Computed values

Fe5Sb2 (Ibam) | r2SCAN | net spin magnetic moment including spin–orbit interaction 13.14 μB per formula unit
Cl₆MnPbTl₂ (P1̄) | r2SCAN+U+rVV10 | average Bader volume of Tl 33.1 Å3 | average Bader volume of Pb 23.3 Å3 | average Bader volume of Mn 11.1 Å3 | average Bader volume of Cl 30.5 Å3
V4Rh5 (I4/mmm), (110) surface, 11.3 Å film | PBEsol | surface energy 3.13 J/m^2
O₈P₂W (C2/m), chlorine at the oxygen position (ClO), 4i site at (0.01, 0, 0.76), under the growth conditions most favorable for the defect | r2SCAN+rVV10 with HSE06 band edges (remark: further charges may be stable) | defect formation energy E^f for a mid-gap Fermi level -0.57 eV
AuNZr₂ (Cmcm) | r2SCAN | calculated Eg (with SOC) 0.00 eV
BiTe (Fm3̄m) | OFR2 | volume 32.7 Å³/atom; vs experiment: volume = 33.85 Å³/atom (diffraction)
TiSe2 (Fd-3m) | r2SCAN | volume 22.6 Å³/atom; vs experiment: TiSe2 (P-3m1): volume = 21.80 Å³/atom (diffraction)
BaGa₂Se₄ (I422) | r2SCAN+rVV10 | E(VB) − E(VB−1) 0.00 eV
BaCdFSb (101) surface (P4/nmm), outermost layer Ba, subsurface CdF | r2SCAN+rVV10 | Δz of surface Ba (positive away from the slab center) -0.31 Å
KO₁₄P₄V₂ (P1̄) | r2SCAN+U | current spin polarization 100 %
C₁₆H₂₀Br₆N₆O₂Re (P1̄) | r2SCAN+rVV10 | asymptotic Curie temperature 1.1 K
AgSe₄Sn₂Y (P2/m) | r2SCAN+rVV10 | C44 39.8 GPa | C55 36.7 GPa | C66 22.1 GPa | C15 -14.7 GPa | C25 11.5 GPa | C35 -3.4 GPa
Ce2PuN3 (Immm) | r2SCAN | magnetization M 0.00 μ_B/atom
La2Ce2O5Se2 (I4/mmm) | r2SCAN | Ce–O nearest-neighbor distance 2.11 Å | La–O nearest-neighbor distance 2.62 Å | La–Se nearest-neighbor distance 3.14 Å
CeGdSe₃ (Pnma) | r2SCAN+rVV10 | volume 26.0 Å³/atom
AlCoY₂ (Pnma) | r2SCAN | heat of formation -0.21 eV per atom
ordered Mg₀.₅Hg₀.₅Se (I4̄2d) | r2SCAN+rVV10 shifted to the HSE06 gap | calculated absorption onset relative to the band gap 0.04 eV | threshold energy for direct absorption of 10 per micrometer 2.81 eV | α at 589 nm (direct transitions only) 5.0 per μm | limiting efficiency of a 0.5-micrometre-thick solar cell based on the direct absorption spectrum 27.4 %
type-IV clathrate Si, 600 K | r2SCAN | κ_lat 21 W/mK | lattice thermal conductivity without isotope scattering 22 W/mK | phonon thermal conductivity for a grain size of 100 nm 6.9 W/mK | thermal diffusivity α (lattice only) 13 mm²/s | constant-volume volumetric heat capacity ρc_v 1.68 MJ/(m³ K) | heat-capacity-weighted mean anharmonic linewidth relative to frequency (%) 0.75
Al₃BiCr₄Mg₄S₁₆ (P2/m) | HSE06 | magnetization M 0.00 μ_B/atom
CrTaO4 (I41md) | r2SCAN+U | phonon free energy at 50 K 74 meV atom⁻¹ | phonon free energy at 100 K 73 meV atom⁻¹ | phonon free energy at 200 K 66 meV atom⁻¹ | phonon free energy at 298 K 52 meV atom⁻¹ | phonon free energy at 600 K -25 meV atom⁻¹ | phonon free energy at 1000 K -181 meV atom⁻¹
CaHfSb (P4/nmm) | r2SCAN+rVV10 | volume 25.9 Å³/atom
AgNbSe₂ (P6₃/mmc) | r2SCAN | interband part of Im ε(ω) at a photon energy of 3 eV 11 | interband part of Im ε(ω) at a photon energy of 5 eV 10
Sb₂Se₂Te (P3̄m1) | r2SCAN+rVV10 | heat of formation -0.19 eV per atom
Hf₂Si₂TaZr (Fmm2), tungsten at the hafnium position (WHf), 1 of 12 replaced | MS-B86bl (remark: doubtful: it includes the strain energy of another functional's geometry) | substitution energy 1.19 eV
MgO₆P₂ (P3̄1m) | PBEsol (remark: without LO-TO splitting) | highest phonon wavenumber at q = 0 (without LO–TO splitting) 893 cm⁻¹
Eu₂Ge (101) surface (Pnma), outermost layer Ge, subsurface Eu | r2SCAN | workfunction 2.91 eV
Ba₃CaCu₆La₂O₁₃ (Cm) | r2SCAN shifted to the HSE06 gap | calculated absorption onset relative to the band gap 0.46 eV | threshold energy for direct absorption of 10 per micrometer 2.89 eV | α at 589 nm (direct transitions only) 0.00 per μm | limiting efficiency of a 0.5-micrometre-thick solar cell based on the direct absorption spectrum 12.4 %
Ga₂IrLa₅ (Pbam) | r2SCAN | number of electrons in occupied 5d states per La atom 2.1 | occupied La 5d band center relative to the Fermi level -1.62 eV | number of electrons in occupied 4f states per La atom 0.1 | occupied La 4f band center relative to the Fermi level -1.46 eV | number of electrons in occupied 5d states per Ir atom 7.9 | occupied Ir 5d band center relative to the Fermi level -2.96 eV
rhombohedral CuCrO₂(11̄02) with a hexagonal WC(101̄0) overlayer | r2SCAN+rVV10 | closest atomic contact across the interface 2.06 Å | interfacial dipole 0.48 eV
CoF₆Fr (P1̄) | r2SCAN+U | magnetization M 0.00 μ_B/atom
chalcopyrite ZnSiP2 (I-42d), interstitial H | DD-RSH-CAM | (1+/1−) charge transition level above the VBM 1.37 eV | (1+/1−) charge transition level below the CBM 0.66 eV
Cs2PbO3 (Cmcm) | r2SCAN | B/G 3.33 | longitudinal sound velocity 3.04 km s⁻¹ | vt 1.41 km s⁻¹ | Debye velocity 1.58 km s⁻¹ | Debye temperature θD 167 K | minimum phonon thermal conductivity 0.41 W/mK